First-principles data

AgInS2(110)/AgGaSe2(110), lattice match 3 was studied in r2SCAN+rVV10 with dielectric-dependent hybrid r2SCAN band edges (remark: this method missed its lab check), where its valence offset (film less substrate) equals -0.48 eV and its conduction offset (film less substrate) equals -0.33 eV.
InScMgS4 in Imma was studied in r2SCAN, where its hole mass (along a) equals 0.94 m_e, its hole mass (along c) equals 1.1 m_e and its hole mass (along b) equals 1.1 m_e.
InRu5Sc2Si2 in P4/mbm was studied in r2SCAN, where its volume equals 16 Å³ per atom.
Within r2SCAN, YTaAl in P4/nmm is found to have a field gradient Vzz (Y) of -4.65 ×10²¹ V/m², a field gradient's asymmetry (Y) of 0.00, a field gradient Vzz (Ta) of -3.70 ×10²¹ V/m², a field gradient's asymmetry (Ta) of 0.00, a quadrupole coupling size (Ta) of 283 MHz and a highest NQR line (Ta) of 60.7 MHz.
ScPt2Cu in I4/mmm was studied in r2SCAN, where its reflectance (450 nm) equals 53 %, its reflectance (550 nm) equals 55 %, its reflectance (633 nm) equals 59 % and its reflectance (650 nm) equals 60 %.
Within r2SCAN+rVV10, TlSbO3 in P6_322 is found to have an electron density of states mass of 3.8 m_e, an effective density of conduction states at 300 K of 1.9e+20 per cm³, a distance to the next conduction band of 0.05 eV, a hole mass of 0.83 m_e, a hole density of states mass of 0.82 m_e and an effective density of valence states at 300 K of 1.9e+19 per cm³.
Within r2SCAN, BeZnS2 in I-42d (600 K) is found to have a lattice thermal conductivity of 9.0 W/(m K), an isotopically pure lattice thermal conductivity of 9.2 W/(m K), a lattice thermal conductivity in 100 nm grains of 4.3 W/(m K), a lattice thermal diffusivity of 3.9 mm²/s, an isochoric heat capacity of 2.33 MJ/(m³ K) and a heat capacity weighted anharmonic linewidth percent of frequency of 1.6.
Within r2SCAN, La2CrO2Se2 in P-1 (at 300 K) is found to have a lattice thermal conductivity of 3.4 W/(m K), an isotopically pure lattice thermal conductivity of 3.4 W/(m K), a lattice thermal conductivity in 100 nm grains of 2.5 W/(m K), a lattice thermal diffusivity of 1.8 mm²/s, an isochoric heat capacity of 1.85 MJ/(m³ K) and a heat capacity weighted anharmonic linewidth percent of frequency of 2.0.
Within r2SCAN+U shifted to the HSE06 gap, FeNiO3 in R3 is found to have a calculated onset above band gap of 0.12 eV, an onset of direct absorption at 10 per μm of 1.72 eV, a direct absorption at 589 nm of 41 per μm and an efficiency of an ideal solar cell 0.5 μm thick by direct absorption of 26.7 %.
1T-palladium diselenide was studied in PBEsol (remark: without LO-TO splitting), where its highest zone-center phonon equals 226 cm⁻¹. Measurements on PdSe2 (orthorhombic puckered pentagonal layered, Pbca) find a highest zone-centre phonon of 271.5 cm⁻¹ (300 K, Raman).
Within r2SCAN+rVV10, the (321) facet of Sn2Al3Ru8Ta3 in Pm-3m is found to have a surface energy of 3.0 J/m².
Within HSE12s, GeSc4Se7 in P-3m1 is found to have a calculated smallest direct gap of 1.915 eV.